Calculated properties

Task: estimate the GLLB-SC result for ScAlN2 (P4/mmm) (-1.5% uniaxial strain along [110]).
Answer: electron effective mass 0.34 electron masses

Q: What does GGA-PBE give for HfPtSn (F-43m) (on the lattice of TiPtSn)?
A: The electron effective mass is 0.74 electron masses.

Task: estimate the AM05 result for GaScAl2O6 (R3, no. 146).
Answer: electron effective mass 0.46 electron masses

Q: What does DFT-LDA give for Ga2Al2PAs3 (P-4m2, no. 115) ((001)-plane biaxial strain: +1%)?
A: The electron effective mass is 0.09 electron masses.

Task: estimate the SCAN result for ordered Ge0.5Si0.5C (R3m, no. 160).
Answer: electron effective mass 0.30 electron masses

Task: estimate the GGA-PBEsol result for B3 beryllium sulphide.
Answer: electron effective mass 0.36 electron masses

Task: estimate the GGA-PBEsol result for InAl2P3 (I-4m2, no. 119).
Answer: electron effective mass 0.33 electron masses

Q: What does TASK give for Ga2InN3 (I-4m2)?
A: The electron effective mass is 0.14 electron masses.

Q: What does BLYP give for h-scandium mononitride?
A: The electron effective mass is 0.41 electron masses.

Q: What does DFT-LDA give for ceria (cerium dioxide) (at 10 GPa) (remark: doubtful)?
A: The electron effective mass is 3.00 electron masses.

Task: estimate the GFN1-xTB (tight binding) result for WMo2S6 (P3m1, no. 156) (remark: doubtful: it relaxed to a cell whose proportions differ from the given one's by over 8%).
Answer: electron effective mass 0.84 electron masses

Q: What does GGA-PBEsol give for calcite CaCO3 (R-3c)?
A: The electron effective mass is 1.85 electron masses.

Experiment gives CdS (P63mc) an electron mass of 0.21 m_e (hexagonal).
Task: estimate the GGA-PBEsol result for greenockite (cadmium sulphide).
Answer: electron effective mass 0.12 electron masses

Task: estimate the WC result for iron diphosphide (Pnnm, no. 58) (lattice fixed to that of RuP2).
Answer: electron effective mass 1.67 electron masses

Q: What does GGA-PBEsol give for half-Heusler TiNiGe (F-43m)?
A: The electron effective mass is 0.88 electron masses.

Q: What does GGA-PBEsol give for Zr2GeSiO8 (I-4, no. 82) ([001] axis strained uniaxially by -2.4%)?
A: The electron effective mass is 1.71 electron masses.

Q: What does r²SCAN give for Al2BP3 (I-4m2, no. 119) ([100] axis strained uniaxially by -1%)?
A: The electron effective mass is 0.34 electron masses.

When unstrained ZnSe (F-43m) is measured, the electron mass is 0.13 m_e.
Task: estimate the GGA-PBEsol result for zinc-blende ZnSe (F-43m) (+0.75% biaxial strain in the (001) plane).
Answer: electron effective mass 0.09 electron masses

Q: What does r²SCAN give for B3N2P (I-4m2, no. 119)?
A: The electron effective mass is 0.43 electron masses.

Q: What does GGA-PBEsol give for Ruddlesden-Popper Ba2SnO4 (I4/mmm) (+1.6% uniaxial strain along [001])?
A: The electron effective mass is 0.38 electron masses.

Task: estimate the WC result for octalithium plumbate (R-3, no. 148) ([0001] axis strained uniaxially by -0.8%).
Answer: electron effective mass 0.65 electron masses

Q: What does r²SCAN give for magnesite (magnesium carbonate) (R-3c, no. 167)?
A: The electron effective mass is 1.25 electron masses.

Task: estimate the GGA-PBEsol result for NaBiSe2 (R-3m, no. 166).
Answer: electron effective mass 0.16 electron masses

Task: estimate the GGA-PBEsol result for ordered Ba0.5Sr0.5Cl2 (P4/mmm, no. 123) (remark: doubtful: the result may have an error that comes from the set-up or the analysis).
Answer: electron effective mass 0.60 electron masses